Computed values

[r2SCAN+rVV10 with HSE06 band edges] ordered Mg0.25Cd0.75Te (Amm2, No. 38), V_Mg defect (remark: further charges may be stable): luminescence band width at room temperature for capture of an electron by the defect with charge -1 = 0.36 eV
[DFT-PBEsol] tausonite (strontium titanate): cell volume per atom = 12 Å^3/atom; vs experiment: volume = 11.91 Å³/atom (diffraction)
[DFT-r2SCAN] MnCrGa (Fmm2): DOS near E_F (about ±0.4 eV) = 0.686 states/eV per atom
[PET-OMat-S (machine-learned potential)] Sc4Mn2Fe2Si3Ge (Pm, No. 6), 2/2 superlattice: bulk modulus B = 109 GPa
[r2SCAN+rVV10] RbBr (100) [Fm-3m] on HfS2 (0001) [P-3m1]: interfacial work of separation = 0.210 J m-2, minimum atom–atom distance between film and substrate = 3.47 angstrom, potential step due to the interface dipole = -0.199 eV
[r2SCAN+rVV10] TlSc2I6 (C2/m, No. 12): conduction-band density-of-states effective mass = 2.4 m0, effective conduction band density of states (300 K) = 9.1e+19 cm^-3, separation between the lowest conduction band and the next one of the same spin = 0.09 eV, effective hole mass = 7.5 m0, hole DOS mass m_dh = 11 m0, effective density of states at the valence band edge at room temperature = 8.9e+20 cm^-3
[DFT-r2SCAN] BABF (BaAl(BO3)F2) (P-62c, No. 190), (0001) face: specific surface energy = 0.7 J m-2
[M08-HX] In4Al2Sb3As3 (P-4m2, No. 115), +1.2% biaxial strain parallel to (001): theoretical E_g = 2.6 eV
[DFT-r2SCAN] Y2Ni4Ge3Sb (P-4m2, No. 115): cell volume per atom = 17 Å^3/atom
[rev-vdW-DF2] GeAs2Te4 (R-3m, No. 166), +1% biaxial strain parallel to (0001), zero out-of-plane strain: strain-induced change in total energy = 1.917 meV per atom, avg. in-plane stress (+ = tension) = 1.110 GPa
[HLE16] CaBi2SnO6 (R3, No. 146): average high-frequency dielectric constant = 4.583, static refractive index n(0) averaged over directions = 2.141, optical anisotropy Δn (n_e − n_o) = -0.069
[DFT-r2SCAN] RhSnS (P2_1/c, No. 14), T = 300 K: single-grain lattice thermal conductivity κ_l (a axis, 100 nm grain) = 6.2 W/(m·K), lattice thermal conductivity along the b axis within a single 100 nm grain = 6.5 W/(m·K), c-axis lattice thermal conductivity of a single 100 nm grain = 6.2 W/(m·K)
[r2SCAN shifted to the HSE06 gap] Sr3UO2(TeO3)4 (C2/c, No. 15): n_∞ = 1.85, ε_∞ = 3.44, real refractive index (589 nm) = 1.89, optical anisotropy Δn in the long-wavelength limit = 0.062, 589 nm birefringence = 0.075, V-number = 32
[r2SCAN+rVV10] C4H14N2O6P2Zn2 (P21/c): theoretical smallest direct gap = 5.72 eV
[DFT-r2SCAN] V5Cr4Mn (P4/mmm, No. 123): modulus of rigidity = 65.1 GPa, E = 166 GPa, lateral contraction ratio ν = 0.28, calculated density = 6.75 g/cc, B = 125 GPa, elastic anisotropy (universal index) = 0.82
[DFT-r2SCAN] Sc2Hf3Fe2 (C2/m, No. 12): modulus of rigidity = 42.5 GPa, E = 111 GPa, lateral contraction ratio ν = 0.31, calculated density = 9.07 g/cc, B = 94.7 GPa, elastic anisotropy (universal index) = 0.25
[DFT-r2SCAN] BaSrH2F6 (C2/c, No. 15): electric field gradient V_zz at Ba = -6.08 ×10²¹ V/m², barium electric field gradient (EFG) asymmetry parameter = 0.61, magnitude of the Ba quadrupole coupling constant = 34.7 MHz, max. NQR freq. (Ba) = 18.4 MHz, electric field gradient V_zz at Sr = -4.05 ×10²¹ V/m², strontium electric field gradient (EFG) asymmetry parameter = 0.46
[r2SCAN+rVV10] rock-salt NaBr (Fm-3m): F_vib(50 K) = 21 meV per atom, F_vib(100 K) = 15 meV per atom, F_vib(200 K) = -11 meV per atom, F_vib(298 K) = -49 meV per atom, F_vib(600 K) = -208 meV per atom, F_vib(1000 K) = -479 meV per atom
[DFT-r2SCAN] Ca3GaO (Pm-3m): E_form = -1.5 eV per atom
[DFT-r2SCAN] (010) B33 HfPt surface: vacuum work function = 4.1 eV
[DFT-r2SCAN] YSiSe3 (P2_1/c, No. 14), T = 300 K: C_V = 1.55 MJ/(m³ K), cubic-to-harmonic force ratio in percent at classical thermal displacements = 17
[HSEsol] CuAl4InO8 (R3m, No. 160) (remark: doubtful): hole effective mass (harmonic mean over directions) = 4.836 m0
[DFT-r2SCAN] (010) RhNi3Si2 surface (Pmc2_1, No. 26), slab thickness = 13.8 Å: DOS near E_F (about ±0.2 eV) = 0.294 states/eV per atom
[HSE06+D3] Li2PbGeS4 (I-42m, No. 121): E_form = -1.0 eV per atom